DFT results

Within PBEsol, harmonic, at constant volume, CoLi2F4 (C2/m, monoclinic) is found to have a PBEsol harmonic phonon heat capacity C_V at 298 K of 145.6 J/(mol K).
ThCr2Si2-type SrCo2Si2 (I4/mmm) was studied in PBEsol, where its lowest optical phonon frequency at Γ (imaginary shown as negative) equals 162.6 cm⁻¹, its direction-averaged CLTE at 300 K equals 10.74 ×10⁻⁶ K⁻¹, its mode-averaged Grüneisen parameter at T = 300 K equals 1.103, its constant-pressure heat capacity at 300 K equals 112.55 J/(mol K) and its S at 298.15 K equals 129.80 J/(mol K).
Within PBEsol, ordered AlP0.5As0.5 (R3m, rhombohedral) is found to have a lowest optical phonon frequency at Γ (imaginary shown as negative) of 61.49 cm⁻¹, a direction-averaged CLTE at 300 K of 3.595 ×10⁻⁶ K⁻¹, a mode-averaged Grüneisen parameter at T = 300 K of 0.520, a constant-pressure heat capacity at 300 K of 42.86 J/(mol K) and a S at 298.15 K of 48.38 J/(mol K).
Rh2SrGe2 (I4/mmm, tetragonal) was studied in PBEsol, where its lowest optical phonon frequency at Γ (imaginary shown as negative) equals 125.2 cm⁻¹, its direction-averaged CLTE at 300 K equals 10.96 ×10⁻⁶ K⁻¹, its mode-averaged Grüneisen parameter at T = 300 K equals 1.469, its constant-pressure heat capacity at 300 K equals 120.40 J/(mol K) and its S at 298.15 K equals 168.05 J/(mol K).
Experimentally, Rb (Im-3m) has a linear thermal expansion coefficient of 90 10⁻⁶/K (295 K), a Grüneisen parameter of 1.48 (298 K, from expansion, compressibility and heat capacity), a heat capacity of 31.06 J/(mol K) (bcc, 298 K) and a standard entropy of 76.78 J/(mol K) (298.15 K). bcc Rb was studied in PBEsol (remark: doubtful), where its direction-averaged CLTE at 300 K equals 69.59 ×10⁻⁶ K⁻¹, its mode-averaged Grüneisen parameter at T = 300 K equals 1.257, its constant-pressure heat capacity at 300 K equals 27.53 J/(mol K) and its S at 298.15 K equals 74.59 J/(mol K).
Within PBEsol, K4HCl3 (Pm-3m) is found to have a relative permittivity ε_r (electronic contribution, averaged over directions) of 2.487, a mode-averaged Grüneisen parameter at T = 300 K of 1.724, a constant-pressure heat capacity at 300 K of 199.60 J/(mol K), a S at 298.15 K of 311.12 J/(mol K), an orientationally averaged refractive index in the long-wavelength limit of 1.577 and a n_e − n_o of 0.000.
Experimentally, LiAl (Fd-3m) has a standard entropy of 46.9 J/(mol K) (298 K). beta-LiAl (Fd-3m) was studied in PBEsol, where its lowest optical phonon frequency at Γ (imaginary shown as negative) equals 272.5 cm⁻¹, its direction-averaged CLTE at 300 K equals 20.52 ×10⁻⁶ K⁻¹, its mode-averaged Grüneisen parameter at T = 300 K equals 1.341, its constant-pressure heat capacity at 300 K equals 44.62 J/(mol K) and its S at 298.15 K equals 45.62 J/(mol K).
Zr2MnLi4Cl12 (Cmmm, orthorhombic) was studied in PBEsol, quasi-harmonic to first order, at constant pressure, with the electrons' part, if any, where its constant-pressure heat capacity at 300 K calculated with PBEsol equals 460 J/(mol K).
Within PBEsol, wolframite-type TaScO4 is found to have a lowest optical phonon frequency at Γ (imaginary shown as negative) of 113.9 cm⁻¹, a direction-averaged CLTE at 300 K of 3.706 ×10⁻⁶ K⁻¹, a mode-averaged Grüneisen parameter at T = 300 K of 0.755, a constant-pressure heat capacity at 300 K of 113.04 J/(mol K) and a S at 298.15 K of 107.82 J/(mol K).
Within r2SCAN, harmonic, at constant volume, LaFrO2 (P63/mmc, hexagonal) is found to have a constant-volume heat capacity at 298 K (r2SCAN, harmonic approximation) of 91.6 J/(mol K).
VBaO3F (Pnma, orthorhombic) was studied in r2SCAN, harmonic, where its high-to-low edge ratio of the lowest-lying vibrational band gap at the r2SCAN level (1 if no gap opens) equals 1.28, its r2SCAN-calculated energy of zero-point motion equals 61.8 meV atom⁻¹ and its r2SCAN vibrational entropy at 298 K equals 142.2 J/(mol K).
CoCuDySmO6 (R3, rhombohedral) was studied in a learned potential, quasi-harmonic to first order, at constant pressure, on a structure that the potential relaxed and DFT didn't, where its constant-pressure heat capacity at 300 K from a machine-learning potential equals 203 J/(mol K).